Computed values

Q: What does PBEsol give for GeSiC$_2$ in R3m, No. 160 (-3.6% biaxial strain in the (11-20) plane)?
A: The c-axis length is 15.57 Å, the mass per unit volume is 4.767 g cm⁻³, the average nearest-neighbor distance ⟨d$_{NN}$⟩ is 1.724 Å, the shortest bond length from C to its first coordination sphere is 1.552 Å, the longest C–neighbour distance in the first coordination sphere is 1.552 Å and the strain along the (11-20) plane normal is 1.265 %.

Q: What does PBEsol give for GaAlN2 in R-3m (+1% biaxial strain in the (11-20) plane)?
A: The c-axis length is 14.48 Å, the mass per unit volume is 5.746 g cm⁻³, the average nearest-neighbor distance ⟨d$_{NN}$⟩ is 2.062 Å, the shortest bond length from N to its first coordination sphere is 2.047 Å, the longest N–neighbour distance in the first coordination sphere is 2.118 Å and the strain along the (11-20) plane normal is -0.355 %.

Q: What does rev-vdW-DF2 give for graphite (C) in P63/mmc (-3% uniaxial strain along [11-20])?
A: The c-axis length is 6.585 Å, the mass per unit volume is 2.353 g cm⁻³, the average nearest-neighbor distance ⟨d$_{NN}$⟩ is 1.399 Å, the shortest bond length from C to its first coordination sphere is 1.399 Å, the longest C–neighbour distance in the first coordination sphere is 1.425 Å and the average Poisson strain is 0.188 %.
Experiment gives unstrained C (graphite, P63/mmc) a = 2.46, c = 6.67 Å. Experiment gives unstrained C (hexagonal, P63/mmc) a density of 2.25 g/cm³ (293 K).

Q: What does PBEsol give for WC-type MoP (+4.5% biaxial strain in the (10-10) plane)?
A: The c-axis length is 3.316 Å, the mass per unit volume is 7.071 g cm⁻³, the average nearest-neighbor distance ⟨d$_{NN}$⟩ is 2.466 Å, the shortest bond length from Mo to its first coordination sphere is 2.466 Å, the longest Mo–neighbour distance in the first coordination sphere is 2.508 Å and the strain along the (10-10) plane normal is -3.400 %.
Experiment gives unstrained MoP (P-6m2) a density of 7.34 g/cm³. Experiment gives unstrained MoP (WC type, hexagonal, P-6m2) a = 3.23, c = 3.207 Å.

Q: What does PBEsol give for 3R-CaSi2 in R-3m (+2.4% uniaxial strain along [11-20])?
A: The c-axis length is 15.61 Å, the mass per unit volume is 2.405 g cm⁻³, the average nearest-neighbor distance ⟨d$_{NN}$⟩ is 2.623 Å, the shortest bond length from Ca to its first coordination sphere is 3.057 Å, the longest Ca–neighbour distance in the first coordination sphere is 3.084 Å and the average Poisson strain is -0.556 %.
Measurements on unstrained CaSi2 (3-layer polytype, R-3m) find a = 3.825, c = 15.882 Å (powder X-ray diffraction). Measurements on unstrained CaSi2 (C12, R-3m) find a density of 2.5 g/cm³.

Q: What does PBEsol give for InGaAlP3 in P3m1 (+2% biaxial strain in the (10-10) plane)?
A: The c-axis length is 19.80 Å, the mass per unit volume is 3.747 g cm⁻³, the average nearest-neighbor distance ⟨d$_{NN}$⟩ is 2.408 Å, the shortest bond length from In to its first coordination sphere is 2.496 Å, the longest In–neighbour distance in the first coordination sphere is 2.580 Å and the strain along the (10-10) plane normal is -1.334 %.

Q: What does r²SCAN give for cristobalite-like BPO$_4$ (+1% biaxial strain in the (100) plane)?
A: The c-axis length is 6.728 Å, the mass per unit volume is 2.728 g cm⁻³, the average nearest-neighbor distance ⟨d$_{NN}$⟩ is 1.476 Å and the strain along the (100) plane normal is -0.056 %.
In experiments on unstrained BPO4 (I-4), a = 4.345, c = 6.641 Å (powder, 295 K, X-ray diffraction). In experiments on unstrained BPO4 (high-cristobalite type, I-4), the density is 2.76 g/cm³ (flotation).

Task: estimate the PBEsol result for delafossite CuAlO$_2$ in R-3m, No. 166 (+1.5% uniaxial strain along [11-20]).
Answer: c-axis length 16.89 Å, mass per unit volume 5.074 g cm⁻³, average nearest-neighbor distance ⟨d$_{NN}$⟩ 1.867 Å, shortest bond length from Al to its first coordination sphere 1.902 Å, longest Al–neighbour distance in the first coordination sphere 1.920 Å and average Poisson strain -0.258 %
Experiment gives unstrained CuAlO2 (R-3m) a = 2.856, c = 16.94 Å (295 K, powder X-ray diffraction). Experiment gives unstrained CuAlO2 (delafossite, R-3m) a density of 5.06 g/cm³.